Computed values

hybrid DFT (HSE06) run on monoclinic Ca₂CrO₆Sb (space group P2₁/m, #11) finished: magnitude of the largest Cr magnetic moment within atomic spheres = 2.45 Bohr magnetons [expt.: Ca2CrO6Sb (P21/c): ordered moment 2.564 μB (for Cr, 2 K, neutron powder diffraction)]
DFT (r2SCAN) run on tetragonal B₂GeRu₅Zr₂ (space group P4/mbm, #127) finished: average volume per atom = 13 A^3/atom
DFT (r2SCAN) run on triclinic Ba₁₁O₂₃W₄ (space group P1, #1) finished: 5p-projected electron count per Ba site in the occupied bands = 5.9, occupied Ba 5p band centre relative to the VBM = -10.59 eV, 5d-projected electron count per W site in the occupied bands = 3.1, occupied W 5d band centre relative to the VBM = -3.75 eV, 2p-projected electron count per O site in the occupied bands = 5.1, occupied O 2p band centre relative to the VBM = -1.77 eV
WC run on trigonal INaO₆Pd (space group P312, #149) finished: calculated bandgap = 1.6 eV
PBEsol+DMFT run on MnCl2Br2 (space group P-1), neutral Cl vacancy, 30-atom cell finished: largest paramagnetic-state d-shell local moment at long times = 4.140 Bohr magnetons, highest instantaneous on-site magnetic moment of the d electrons = 4.238 Bohr magnetons
hybrid DFT (HSE06) run on InGaSe3 (space group Cc) finished: ρ = 4.990 g/cm^3, average nearest-neighbor distance = 2.424 angstrom, unit cell dimension a = 6.930 angstrom, lattice parameter b = 12.30 angstrom, c-axis lattice parameter = 6.833 angstrom, lattice angle β of the conventional cell = 105.6 °
DFT (r2SCAN) run on tetragonal Ga₄IrNi₃ (space group I4/mmm, #139) finished: bare plasma frequency ωpl = 4.27 eV, r.m.s. Fermi speed = 4.55 ×10⁵ m/s, ρλ = 14.3 ×10⁻¹⁶ Ω m², minimum plasma energy ħω_p = 3.55 eV, Drude plasma energy (maximum over directions) = 4.59 eV, ρλ product along the best axis = 12.4 ×10⁻¹⁶ Ω m²
r2SCAN+rVV10 run on amorphous germanium-antimony-selenium (17 at.% Ge, 50 at.% Sb and 33 at.% Se) (remark: a learned potential made the glass; this method failed its lab check; its conductivities tend to be low) finished: Allen-Feldman thermal conductivity at 600 K = 0.158 W/m·K
r2SCAN+SOC run on Ba7Bi4O (space group C2/m) finished: valence-band spin splitting Δv = 0.00 meV, VB spin-splitting coefficient α = 0.00 eV Å, spin-splitting energy ΔE (CB) = 0.00 meV, spin-splitting parameter α of the conduction band = 0.00 eV Å
r2SCAN with HSE06 band edges run on cubic CaO₄Sc₂ (space group Fd3̄m, #227), Li(Ca) center finished: unpaired-electron count n_unp at a net charge of +1 = 0.00, unpaired-electron count n_unp at a net charge of 0 = 1, unpaired-electron count n_unp at a net charge of -1 = 0.00
DFT (r2SCAN) run on orthorhombic Mg₅Zn₃ (space group Cmmm, #65) finished: hyperbolic bandwidth = 0.00 eV, average interband dielectric loss factor ε″ over the 800–2500 nm band = 68
r2SCAN+rVV10 run on NaAt·2H2O (space group P-1) finished: average volume per atom = 16 A^3/atom